Task: estimate the r2SCAN result for trigonal Mn2SrSb2 (P-3m1).
Answer: magnetization M 0.00 μ_B/atom

Task: estimate the r2SCAN result for fcc Pd (remark: doubtful).
Answer: electrical resistivity at 300 K 9.7 μΩ cm
Experiment gives Pd (Fm-3m) a resistivity of 10.8 μΩ cm (fcc, 273 K).

Q: What does PBE give for orthorhombic Hf3Ge3N4O6 (Amm2) (remark: doubtful: it includes the strain energy of another functional's geometry)?
A: The E_f is -1.67 eV per atom.

Q: What does PBEsol give for tetragonal Pd2LaGe2 (I4/mmm)?
A: The atomic volume is 19.0 Å^3/atom.

Q: What does PBEsol give for cubic Al3Zr?
A: The magnetization M is 0.00 μ_B/atom.

Task: estimate the SCC-DFTB (tight binding) result for fcc Ag (+1.5% biaxial strain in the (001) plane) (remark: doubtful: the k-mesh, or the interpolation on it, may be too coarse).
Answer: atomic volume 19.2 Å^3/atom
In experiments on unstrained Ag (Fm-3m), the volume is 16.87 Å³/atom (diffraction).

Q: What does r2SCAN give for rhombohedral VTaC2 (R3m) (on the lattice of TaSiC2)?
A: The density of states within about 0.2 eV of the Fermi energy is 0.464 states/eV per atom and the average v_F is 3.979 10⁵ m/s.

Q: What does PBE give for hexagonal Al3CoSc3Si2 (P-62m)?
A: The atomic volume is 16.6 Å^3/atom.

Q: What does r2SCAN give for orthorhombic AuNd2Si3 (Imm2) (remark: 4f moments left out)?
A: The magnetization M is 0.00 μ_B/atom.

Q: What does HSE06 give for orthorhombic BiCs2Cl5 (Cmcm)?
A: The computed smallest valence-to-conduction band separation at the same k-point is 4.19 eV.

Task: estimate the PBEsol result for cubic CaCsH3 (Pm-3m).
Answer: effective mass of electrons 0.44 m_e

Task: estimate the r2SCAN result for KAlH4 (I41/amd).
Answer: E_f -0.25 eV per atom
Measurements on KAlH4 (Pnma) find a formation enthalpy of -166.6 kJ/mol.